{"compound": "gallium tantalate", "space_group": "Cmmm, #65", "system": "+1% uniaxial strain along [010]", "method": "hybrid DFT (HSE06)", "lattice constant a [Å]": 6.471, "cell length b [Å]": 6.761, "length of lattice vector c [Å]": 3.015, "ρ [g cm⁻³]": 7.923, "average nearest-neighbour interatomic distance [Å]": 1.974, "shortest bond length from O to its first coordination sphere [Å]": 1.967}
{"compound": "MoN₃Ti₂", "space_group": "Immm, #71", "method": "DFT (r2SCAN)", "lattice constant a [Å]": 2.980, "cell length b [Å]": 4.262, "length of lattice vector c [Å]": 9.168, "ρ [g cm⁻³]": 6.665, "average nearest-neighbour interatomic distance [Å]": 2.103, "shortest bond length from N to its first coordination sphere [Å]": 2.079}
{"compound": "Na₂O₂Sr", "space_group": "P3̄m1, #164", "system": "Ba incorporated on the Sr sublattice, 1 in 6", "method": "DFT (r2SCAN)", "lattice constant a [Å]": 3.781, "length of lattice vector c [Å]": 6.193, "⟨d⟩ from the doped site to its 6 NNs [Å]": 2.697, "lattice volume change on a per-atom basis [%]": 1.975}
{"compound": "Fe", "space_group": "Fm-3m", "method": "DFT (PBEsol)", "lattice constant a [Å]": 3.410, "ρ [g cm⁻³]": 9.354, "average nearest-neighbour interatomic distance [Å]": 2.411, "shortest bond length from Fe to its first coordination sphere [Å]": 2.411, "longest Fe bond length in the first coordination shell [Å]": 2.411, "lab value": "a = 3.59 Å (fcc, metastable fcc phase); Fe (α (bcc), Im-3m): density 7.86 g/cm³"}
{"compound": "CaCs₂I₄", "space_group": "I4/mmm, #139", "system": "-0.8% biaxial strain in the (001) plane", "method": "DFT (r2SCAN)", "lattice constant a [Å]": 6.081, "length of lattice vector c [Å]": 19.38, "ρ [g cm⁻³]": 3.771, "average nearest-neighbour interatomic distance [Å]": 3.294, "shortest bond length from Ca to its first coordination sphere [Å]": 3.040, "longest Ca bond length in the first coordination shell [Å]": 3.136}
{"compound": "Ca3Mn2O7", "space_group": "Cmc21", "system": "Cr substituting for Mn, 1 in 8", "method": "DFT (r2SCAN)", "remark": "not the ground state", "lattice constant a [Å]": 19.30, "cell length b [Å]": 5.245, "length of lattice vector c [Å]": 5.257, "⟨d⟩ from the doped site to its 6 NNs [Å]": 1.904, "lattice volume change on a per-atom basis [%]": 0.225}
{"compound": "LaIrBiO6", "space_group": "P312", "method": "DFT (r2SCAN)", "lattice constant a [Å]": 5.504, "length of lattice vector c [Å]": 5.057, "ρ [g cm⁻³]": 7.962, "average nearest-neighbour interatomic distance [Å]": 2.045}
{"compound": "BiLaPd", "space_group": "F4̄3m, #216", "method": "HSEsol", "lattice constant a [Å]": 6.836, "lab value": "a = 6.82 Å"}